Simulation summary

| Crystal | Theory | Atomic volume [A^3/atom] | experiment |
|---|---|---|---|
| lambda-lanthanum borate | GGA-PBE | 13.0 | volume = 12.52 Å³/atom (diffraction) |